First-principles data

* CuInSe2 in #156: DFT (r2SCAN) mean linear thermal expansion coefficient at 300 K 9.448 10⁻⁶/K, thermal expansion coefficient across the c axis at 300 K 8.204 10⁻⁶/K, thermal expansion coefficient along the c axis at 300 K 11.94 10⁻⁶/K, mean Grüneisen parameter at 300 K 0.995, heat capacity at constant pressure at 300 K 96.68 J/(mol K), entropy at 298.15 K 163.20 J/(mol K); vs lab value: CuInSe2 (I-42d): linear thermal expansion coefficient 9.15 10⁻⁶/K (in the basal plane, 300 K, powder X-ray diffraction), linear thermal expansion coefficient 8.6 10⁻⁶/K (along c), standard entropy 163 J/(mol K) (298 K, EMF); CuInSe2 (chalcopyrite, I-42d): linear thermal expansion coefficient 6.6 10⁻⁶/K (300 K)
* SnPb3 in #221: PET-OMAD-S (machine-learned potential) mean linear thermal expansion coefficient at 300 K 30.94 10⁻⁶/K, mean Grüneisen parameter at 300 K 2.817, heat capacity at constant pressure at 300 K 107.04 J/(mol K), entropy at 298.15 K 248.92 J/(mol K)
* MoNi4 in #87: PET-OMAD-S (machine-learned potential) mean linear thermal expansion coefficient at 300 K 9.406 10⁻⁶/K, mean Grüneisen parameter at 300 K 1.910, heat capacity at constant pressure at 300 K 117.00 J/(mol K), entropy at 298.15 K 138.95 J/(mol K)
* Ca2NBr in #166: DFT-PBEsol mean linear thermal expansion coefficient at 300 K 16.05 10⁻⁶/K, mean Grüneisen parameter at 300 K 1.552, heat capacity at constant pressure at 300 K 91.88 J/(mol K), entropy at 298.15 K 114.56 J/(mol K)
* RhSi2 in #225: DFT-PBEsol mean linear thermal expansion coefficient at 300 K 7.353 10⁻⁶/K, mean Grüneisen parameter at 300 K 1.574, heat capacity at constant pressure at 300 K 67.62 J/(mol K), entropy at 298.15 K 77.97 J/(mol K)
* Ag3AuIn8 in #221: DFT (r2SCAN) mean linear thermal expansion coefficient at 300 K 21.93 10⁻⁶/K, mean Grüneisen parameter at 300 K 2.214, heat capacity at constant pressure at 300 K 309.6 J/(mol K), entropy at 298.15 K 569.6 J/(mol K)
* rock-salt CaTe in #225: DFT (r2SCAN) mean linear thermal expansion coefficient at 300 K 14.96 10⁻⁶/K, mean Grüneisen parameter at 300 K 1.464, heat capacity at constant pressure at 300 K 49.20 J/(mol K), entropy at 298.15 K 80.54 J/(mol K); vs lab value: standard entropy 80.8 J/(mol K) (B1, 298.15 K)
* Mg2AlB6 in #166: DFT-PBEsol mean linear thermal expansion coefficient at 300 K 8.212 10⁻⁶/K, mean Grüneisen parameter at 300 K 1.388, heat capacity at constant pressure at 300 K 143.46 J/(mol K), entropy at 298.15 K 99.81 J/(mol K)
* CoSnSi in F-43m: DFT (r2SCAN) mean linear thermal expansion coefficient at 300 K 12.68 10⁻⁶/K, mean Grüneisen parameter at 300 K 2.175, heat capacity at constant pressure at 300 K 71.43 J/(mol K), entropy at 298.15 K 89.79 J/(mol K)
* SrCN2 in #12: DFT (r2SCAN) mean linear thermal expansion coefficient at 300 K 7.981 10⁻⁶/K, mean Grüneisen parameter at 300 K 0.849, heat capacity at constant pressure at 300 K 70.40 J/(mol K), entropy at 298.15 K 85.52 J/(mol K)
* delta-WN in #187: DFT-PBEsol mean linear thermal expansion coefficient at 300 K 7.893 10⁻⁶/K, mean Grüneisen parameter at 300 K 2.800, heat capacity at constant pressure at 300 K 42.66 J/(mol K), entropy at 298.15 K 48.00 J/(mol K)
* InSe in #58: PET-OMAD-S (machine-learned potential) mean linear thermal expansion coefficient at 300 K 2.920 10⁻⁶/K, mean Grüneisen parameter at 300 K 0.124, heat capacity at constant pressure at 300 K 48.28 J/(mol K), entropy at 298.15 K 85.70 J/(mol K); vs lab value: InSe (R3m): standard entropy 82.2 J/(mol K) (298.15 K, adiabatic calorimetry); InSe (phase not stated): linear thermal expansion coefficient 16 10⁻⁶/K (in the basal plane, 300 K), heat capacity 12.023 cal/(mol K) (298 K)